Simulation summary

When Ti2O3 (hexagonal, R-3c) is measured, the density is 4.6 g/cm³ (theoretical density).
Task: estimate the r2SCAN+U result for alpha-Ti2O3 (spin polarization neglected).
Answer: calculated density 4.58 g/cc

Task: estimate the r2SCAN result for IrBaP in P4/nmm.
Answer: formation energy -0.93 eV per atom

Measurements on PdCl2 (Pnnm) find a volume of 23.33 Å³/atom (diffraction).
Task: estimate the optB86b-vdW result for PdCl2 in C2/m.
Answer: volume per atom 23.0 Å³ per atom

Q: What does r2SCAN give for CrCaLiN3 in Cc?
A: The formation energy is -0.82 eV per atom.